First-principles data

Calculations on AsLa₃O₇ in Cmcm, orthorhombic with HSE06 yield a calculated minimum direct band gap of 4.20 eV and a calculated band-gap energy (incl. SOC) of 4.09 eV.
Calculations on ReP2H8Br6 in Fm-3m with HSE06 yield a calculated minimum direct band gap of 2.91 eV.
With HSE06, we obtain for S₄Sc₂Zn in Pnma, orthorhombic a calculated minimum direct band gap of 2.69 eV and a calculated band-gap energy (incl. SOC) of 2.67 eV. In the lab, S4Sc2Zn (spinel, Fd-3m) shows a band gap of 2.1 eV and an optical gap of 2.1 eV (optical absorption).
With HSE06, we obtain for AlGaO₈P₂ in C2, monoclinic a calculated minimum direct band gap of 6.98 eV and a calculated band-gap energy (incl. SOC) of 6.98 eV.
Calculations on Cd4Te3Se in Pmm2 with r2SCAN+rVV10 yield a calculated minimum direct band gap of 0.98 eV.
With r2SCAN, we obtain for Ag₂Bi₂S₃Se in Imm2, orthorhombic a calculated minimum direct band gap of 0.37 eV and a calculated band-gap energy (incl. SOC) of 0.00 eV.
With r2SCAN+rVV10, we obtain for KOS₂U in P2₁/m, monoclinic a calculated minimum direct band gap of 1.01 eV and a calculated band-gap energy (incl. SOC) of 0.78 eV.
Calculations on BiPu₂Se₆Tl₃ in C2/m, monoclinic with HSE06 yield a calculated minimum direct band gap of 1.45 eV.
Calculations on Ho2TeSe2 in Fddd with HSE06 (remark: 4f levels left out) yield a calculated minimum direct band gap of 1.46 eV.
Calculations on Ba2Ti6O11N2 in C2/m with HSE06 yield a calculated minimum direct band gap of 2.92 eV and a calculated band-gap energy (incl. SOC) of 2.91 eV.
With HSE06, we obtain for C₄H₆N₄ in C2/c, monoclinic a calculated minimum direct band gap of 3.15 eV and a calculated band-gap energy (incl. SOC) of 3.13 eV.
Calculations on GdLa₇O₁₂ in I2₁2₁2₁, orthorhombic with HSE06 yield a calculated minimum direct band gap of 5.08 eV.
Calculations on CePu₃Rb₃S₈ in R-3m, rhombohedral with HSE06 yield a calculated minimum direct band gap of 1.07 eV.
With r2SCAN+U, we obtain for HfVO4 in C2/m a calculated minimum direct band gap of 1.48 eV and a calculated band-gap energy (incl. SOC) of 1.43 eV.
With HSE06, we obtain for LiBeBO3 in P-1 a calculated minimum direct band gap of 8.30 eV and a calculated band-gap energy (incl. SOC) of 8.15 eV.
Calculations on S₅TiY₂ in Pnma, orthorhombic with HSE06 yield a calculated minimum direct band gap of 1.70 eV and a calculated band-gap energy (incl. SOC) of 1.69 eV.
With HSE06, we obtain for KLiO₂Zn in C2/m, monoclinic a calculated minimum direct band gap of 3.96 eV and a calculated band-gap energy (incl. SOC) of 3.95 eV.
Calculations on CsRbTlSb in Imm2 with HSE06 yield a calculated minimum direct band gap of 0.96 eV, a calculated band-gap energy (incl. SOC) of 0.22 eV and a calculated spin-orbit-corrected direct band-gap energy of 0.62 eV.
With HSE06, we obtain for AgAt₄Li₃ in I-42m, tetragonal a calculated minimum direct band gap of 3.28 eV, a calculated band-gap energy (incl. SOC) of 2.37 eV and a calculated spin-orbit-corrected direct band-gap energy of 2.37 eV.
Calculations on C₂₄H₃₀N₄O₆P₂ in P-1, triclinic with r2SCAN+rVV10 yield a calculated minimum direct band gap of 3.20 eV.
Calculations on Mg₄N₁₂P₆Te in I-43m, cubic with HSE06 yield a calculated minimum direct band gap of 6.09 eV, a calculated band-gap energy (incl. SOC) of 5.93 eV and a calculated spin-orbit-corrected direct band-gap energy of 5.93 eV.
Calculations on Mg3VO4 in P4/mmm with r2SCAN+U yield a calculated minimum direct band gap of 3.09 eV.
With HSE06, we obtain for Ba₂GeSr₂Te₂ in Fdd2, orthorhombic a calculated minimum direct band gap of 1.27 eV and a calculated band-gap energy (incl. SOC) of 1.23 eV.
Calculations on vacancy-ordered double perovskite rubidium hexaiodoplatinate(IV) with HSE06 yield a calculated minimum direct band gap of 1.05 eV, a calculated band-gap energy (incl. SOC) of 0.91 eV and a calculated spin-orbit-corrected direct band-gap energy of 1.09 eV. In the lab, Rb2PtI6 (Fm-3m) shows a band gap of 1.33 eV (powder).
Calculations on ordered Hg₀.₂Cd₀.₈Te in R3m, rhombohedral with HSE06 yield a calculated minimum direct band gap of 1.03 eV, a calculated band-gap energy (incl. SOC) of 0.73 eV and a calculated spin-orbit-corrected direct band-gap energy of 0.73 eV. When Hg0.2Cd0.8Te (alloy, F-43m) is measured, the band gap is 1.05 eV (300 K, optical transmission).
Calculations on C₁₇H₁₃BrN₄O₂S in P-1, triclinic with HSE06 yield a calculated minimum direct band gap of 3.46 eV and a calculated band-gap energy (incl. SOC) of 3.46 eV.
Calculations on RbHgGa2I8 in P-3 with HSE06 yield a calculated minimum direct band gap of 0.72 eV and a calculated band-gap energy (incl. SOC) of 0.50 eV.
With HSE06, we obtain for O₆PbVW in C2, monoclinic a calculated minimum direct band gap of 2.52 eV and a calculated band-gap energy (incl. SOC) of 2.31 eV.
Calculations on GeI₂Lu₂ in R-3m, rhombohedral with HSE06 yield a calculated minimum direct band gap of 1.16 eV.
With HSE06, we obtain for NbO₈P₂Sr in C2/m, monoclinic a calculated minimum direct band gap of 2.41 eV.
With HSE06, we obtain for Cd2GeSiAs2P2 in P1 a calculated minimum direct band gap of 1.55 eV.
Calculations on manganese bismuth selenide (Bi₂MnSe₄) in C2/m, monoclinic with HSE06 yield a calculated minimum direct band gap of 1.74 eV and a calculated band-gap energy (incl. SOC) of 1.01 eV.